| Formula | Space group | Case | measured | Theory | Theoretical VBM–CBM gap [eV] |
|---|---|---|---|---|---|
| K5Br7 | C2/m | - | - | DFT-HSE06 | 2.5 |
| Cs2AgIBr2 | Pnma | - | band gap = 3.53 eV (powder, UV-vis absorption) | HSEsol | 3.8 |
| BaPbF6 | R-3 | - | - | DFT-r2SCAN | 4.0 |
| Rb3KI4 | Pm-3m | - | - | DFT-PBEsol | 3.8 |
| zinc-blende AlP | F-43m | at 4.5 GPa | AlP (zincblende, F-43m) at ambient pressure: band gap = 2.4 eV (indirect) | GW (G0W0 from PBEsol) | 2.2 |
| AgIn3As2Se2 | P-4m2 | - | - | DFT-HSE06 | 0.5 |
| Na2O | Fm-3m | - | - | DFT-PBE | 2.0 |
| ThGeF8 | Cmcm | - | - | r2SCAN+rVV10 | 6.9 |
| LaNiIn3Sn | Cmcm | - | - | DFT-r2SCAN | 0.0 |
| brucite MgH2O2 | P-3m1 | +3% biaxial strain in the (0001) plane | - | GW (G0W0 from LDA) | 7.3 |
| HgW2S4 | P-6m2 | - | - | r2SCAN+rVV10 | 1.3 |
| HfCuGeAs | P4/nmm | - | - | DFT-HSE06 | 0.0 |
| CsLuZnTe3 | Cmcm | - | - | DFT-r2SCAN | 1.8 |
| Sr3Hf2NbO9 | P4/mmm | - | - | DFT-r2SCAN | 0.0 |
| LaZnNTe | Pna2_1 | - | - | DFT-HSE06 | 2.0 |
| 2H-SnS2 | - | +0.75% biaxial strain in the (0001) plane | unstrained SnS2 (P-3m1): band gap = 2.34 eV (indirect absorption edge at 5-300 K) | r2SCAN+rVV10 | 1.7 |
| Li2CuAs | F-43m | - | - | DFT-r2SCAN | 0.9 |
| KSnS | P-3m1 | - | - | DFT-HSE06 | 0.0 |
| zinc-blende SiGe | - | +0.5% biaxial strain in the (001) plane | Si0.5Ge0.5 (alloy, amorphous): optical gap = 1.45 eV (film, hydrogenated a-Si,Ge:H, about 50 at.% Ge, glow discharge, Tauc plot) | GLLB-SC | 0.8 |
| Zn2SSe | P-4m2 | - | - | r2SCANh | 2.9 |
| BN | P-6m2 | -3% biaxial strain in the (0001) plane | unstrained BN (P-6m2): optical gap = 6.04 eV (deep-UV cryogenic micro-photoluminescence of the exciton) | GW (G0W0 from PBE) | 6.2 |
| Mg6V4As2O21 | C2/m | - | - | DFT-r2SCAN | 3.0 |
| Cs2LiInCl6 | P4/mmm | - | - | DFT-PBE | 1.1 |
| monoclinic N2O4 | P2_1/c | - | - | DFT-HSE06 | 4.3 |